DFT results

| compound | space group | system | method | result | measured |
|---|---|---|---|---|---|
| ordered Sn0.75Ge0.25Te | Pm | - | r²SCAN+rVV10 | lowest q = 0 optical phonon frequency ν_opt (minus sign if imaginary) 22.07 cm^-1 | - |
| 2H-tungsten disulfide | P6_3/mmc | pressure: 2 GPa | r²SCAN+D3(BJ) | lowest q = 0 optical phonon frequency ν_opt (minus sign if imaginary) 31.99 cm^-1; orientation-averaged phonon thermal conductivity at room temperature 136.7 W/m-K; lattice contribution to the thermal conductivity normal to the c axis at room temperature 201.5 W/m-K; c-axis κ_lat at room temperature 7.076 W/m-K; average κL at room temperature (isotopically pure) 192.5 W/m-K | WS2 (P63/mmc) at ambient pressure: thermal conductivity 53 W/(m K) (bilayer), thermal conductivity 124 W/(m K) (in the basal plane, 295 K), thermal conductivity 2.9 W/(m K) (along c, 295 K, frequency-domain thermoreflectance) |
| MgAlGaSnAs4 | I-4 | pressure: 2 GPa | N12 | lowest q = 0 optical phonon frequency ν_opt (minus sign if imaginary) 70.90 cm^-1 | - |
| W2IrCo | P4/mmm | - | BEEF-vdW | lowest q = 0 optical phonon frequency ν_opt (minus sign if imaginary) 110.8 cm^-1 | - |
| In2GaN3 | P-3m1 | uniaxial strain ε = +1.5% along [0001] | PBEsol | lowest q = 0 optical phonon frequency ν_opt (minus sign if imaginary) 101.7 cm^-1 | - |
| BaCu2SiS3Se | P1 | - | PBEsol | lowest q = 0 optical phonon frequency ν_opt (minus sign if imaginary) 43.26 cm^-1; orientationally averaged electronic relative permittivity εr,∞ 6.843; static refractive index n(0) averaged over directions 2.616 | - |
| La2ZnCu | Amm2 | - | PET-OMat-S (machine-learned potential) | lowest q = 0 optical phonon frequency ν_opt (minus sign if imaginary) 67.86 cm^-1 | - |
| Ba2AuP | R-3m | - | PET-MAD-S 1.6+D3(BJ) (machine-learned potential) | lowest q = 0 optical phonon frequency ν_opt (minus sign if imaginary) 57.82 cm^-1 | - |
| Y3Zr | Pm-3m | - | HSE06 | lowest q = 0 optical phonon frequency ν_opt (minus sign if imaginary) 70.75 cm^-1 | - |
| Zr6NiGa2 | P-62m | - | PET-MAD-S 1.6 (machine-learned potential) | lowest q = 0 optical phonon frequency ν_opt (minus sign if imaginary) 100.6 cm^-1 | - |
| BiInS3 | P21/m | +1.6% biaxial strain in the (010) plane, other dimensions held | PBEsol | lowest q = 0 optical phonon frequency ν_opt (minus sign if imaginary) 41.15 cm^-1; orientationally averaged electronic relative permittivity εr,∞ 9.969; static refractive index n(0) averaged over directions 3.157 | - |
| α-iron disilicide | - | ε_biax = -0.8% in the (001) plane | PET-OMat-S (machine-learned potential) | lowest q = 0 optical phonon frequency ν_opt (minus sign if imaginary) 214.8 cm^-1 | - |
| GeAs2S2Te2 | R3m | - | r²SCAN+rVV10 | lowest q = 0 optical phonon frequency ν_opt (minus sign if imaginary) -61.87 cm^-1 | - |
| Al2NP | P3m1 | ε_biax = -0.5% in the (0001) plane | PBEsol | lowest q = 0 optical phonon frequency ν_opt (minus sign if imaginary) 73.50 cm^-1 | - |
| AuCrSe2 | R3m | - | r2SCAN | lowest q = 0 optical phonon frequency ν_opt (minus sign if imaginary) -42.29 cm^-1 | - |
| Nb2GaC (niobium gallium carbide) | R3m | - | PBEsol | lowest q = 0 optical phonon frequency ν_opt (minus sign if imaginary) 113.6 cm^-1 | - |
| Ca3AsBrCl2 | P4/mmm | - | vdW-DF2 | lowest q = 0 optical phonon frequency ν_opt (minus sign if imaginary) 30.02 cm^-1 | - |
| kesterite Ag2ZnSiSe4 | - | - | PBEsol | lowest q = 0 optical phonon frequency ν_opt (minus sign if imaginary) 20.68 cm^-1 | - |
| NaAgF2 | P6_3/mmc | - | PBEsol | lowest q = 0 optical phonon frequency ν_opt (minus sign if imaginary) 43.71 cm^-1; optical absorption threshold at 10 per micron 4.065 eV; reflectance R at λ = 589 nm 8.472 %; refractive index at a wavelength of 589 nm 1.820; extinction coefficient k at 589 nm 0.035; refractive index at a wavelength of 193 nm 1.639 | - |
| YScIn2N4 | P4mm | +2% biaxial strain in (001), no Poisson relaxation | SevenNet-l3i5+D3(BJ) (machine-learned potential) | lowest q = 0 optical phonon frequency ν_opt (minus sign if imaginary) 99.31 cm^-1 | - |
| Zr2PtS6 | P-3m1 | +3% uniaxial strain along [1-100] | HSE06+D3 | lowest q = 0 optical phonon frequency ν_opt (minus sign if imaginary) 21.09 cm^-1 | - |
| YHfSb | P4/nmm | - | PET-MAD-S 1.6 (machine-learned potential) | lowest q = 0 optical phonon frequency ν_opt (minus sign if imaginary) 80.98 cm^-1 | - |
| MnFe4Pd2Ni | P4/mmm | - | PET-OMat-S (machine-learned potential) | lowest q = 0 optical phonon frequency ν_opt (minus sign if imaginary) 70.54 cm^-1 | - |
| Hf2Al2C | R-3m | - | HSE06 | lowest q = 0 optical phonon frequency ν_opt (minus sign if imaginary) 94.34 cm^-1 | - |